Computed values

InBi (Pmmn, orthorhombic), -3% equibiaxial strain in (001) / RPBE+D3 (remark: doubtful: it includes the strain energy of another functional's geometry) / energy relative to the unstrained cell 19.96 meV/atom
Li4AgF5 (C2/m, monoclinic) / r²SCAN / shear modulus 27 GPa / Young's modulus 71 GPa
ZrOs (Pm-3m) / the RPA on formation and cohesion (on PBE's orbitals) / formation energy by the RPA -0.57 eV per atom / cohesive energy by the RPA 7.62 eV per atom
Au2AgSn (P-6m2, hexagonal) / MACE-MPA-0 (machine-learned potential) / lowest optical phonon at the zone centre (negative if imaginary) 63.92 cm⁻¹
ScVO4 (P2/c) / r²SCAN+rVV10 / density 4.39 g/cm³ / energy above competing phases 39 meV/atom / cohesive energy 6.57 eV/atom [experiment: ScVO4 (I41/amd): density 3600 kg/m³]
Hf2ReCu (Fm-3m, cubic), (111) surface / r²SCAN+rVV10 / surface energy 2.42 J/m²
La3Mn2Al3O12 (R3, rhombohedral) / r²SCAN / formation energy -3.18 eV per atom
LuBi2O4I (P4/mmm, tetragonal) / r²SCAN / density 8.95 g/cm³ / energy above competing phases -30 meV/atom / cohesive energy 4.75 eV/atom
Fe2AlB2 MAB phase / r²SCAN / largest atomic moment 1.56 μB / magnetisation 0.77 T / size of the spin polarisation at Fermi level 77 % / lead of parallel spins over the best other order 14.7 meV per magnetic atom [experiment: ordered moment 1 μB (orthorhombic AlFe2B2 type, powder, for Fe, magnetometry), net moment 0.48 μB/atom (at 2 K, by magnetometry, on a single crystal)]
diamond-cubic Ge, -1.5% equibiaxial strain in (001) / PBEsol on HSE06 bands + SOC (remark: doubtful) / hole mobility at 300 K (normal to the strained plane) 5726 cm²/(V s) [experiment: unstrained Ge (diamond cubic, Fd-3m): hole mobility 0.19 m²/(V s) (298 K)]
Li4Zn2Al4Si5 (I-4) / r²SCAN / formation energy -0.16 eV per atom
3R-MoS2, 2D sheet, N = 4 layers / MACE-MPA-0+D3(BJ) (machine-learned potential) / cleavage energy 0.63 J/m²